Computed values

formula, space group, functional, result, lab value
quartz (SiO2), "P3221, no. 154", PBE0, V/N 13.1 Å^3/atom, volume = 12.55 Å³/atom (diffraction)
Ta2BP, "P63/mmc, no. 194", "a learned potential, on a structure that the potential relaxed and DFT didn't", "MLIP-relaxed volume (no DFT relaxation) 13.83 Å^3/atom; MLFF formation energy E_form of the MLFF-optimised structure without DFT re-optimisation -0.912 eV atom⁻¹; ML-potential decomposition energy (negative if stable, structure relaxed by the potential and not by DFT) 41 meV atom⁻¹", -
RuAl, "R-3m, no. 166", PET-OMAD-S (machine-learned potential), polycrystalline shear modulus in the Voigt-Reuss-Hill approximation 98.94 GPa; Young's modulus (Voigt–Reuss–Hill average) 255.6 GPa; elastic stiffness c11 299.7 GPa; elastic stiffness c12 157.2 GPa; elastic stiffness c44 123.2 GPa; ν_VRH 0.292, "RuAl (Pm-3m): shear modulus = 106 GPa (polycrystal, experimental column of Table 8), Young's modulus = 271 GPa (polycrystal, experimental column of Table 8), Poisson's ratio = 0.28 (polycrystal, experimental column of Table 8)"
WB2O6, "C2/c, no. 15", HSE06 hybrid DFT, calculated band gap 3.87 eV, -
LiAgB2O4, "P-1, no. 2", r2SCAN+rVV10, mass density 4.00 g/cm^3; energy relative to competing phases 86 meV atom⁻¹; cohesive energy 5.67 eV atom⁻¹, -
UPtAl, "P-62m, no. 189", r2SCAN meta-GGA, mass density 12.80 g/cm^3; energy relative to competing phases -87 meV atom⁻¹; cohesive energy 5.79 eV atom⁻¹; electronic density of states at the Fermi level N(EF) 0.57 per eV per atom, -
AlRh(BO3)2, R-3, r2SCAN meta-GGA, mass density 4.86 g/cm^3; energy relative to competing phases 6 meV atom⁻¹; cohesive energy 6.20 eV atom⁻¹, -
LiCoP3O9, P212121, r2SCAN+U, V/N 11.2 Å^3/atom, -
Ag2TiCl6, "P-31m, no. 162", r2SCAN+rVV10, formation enthalpy -1.34 eV atom⁻¹, -
Na9Fe3S8, "Cm, no. 8", r2SCAN meta-GGA, mass density 2.33 g/cm^3; energy relative to competing phases 45 meV atom⁻¹; cohesive energy 3.43 eV atom⁻¹, -
BaPdTe2, "Cmcm, no. 63", r2SCAN+rVV10, V/N 33.5 Å^3/atom, -
perovskite CsCaCl3, -, r2SCAN+rVV10, mass density 3.00 g/cm^3; energy relative to competing phases -19 meV atom⁻¹; cohesive energy 4.08 eV atom⁻¹, density = 2.9 g/cm³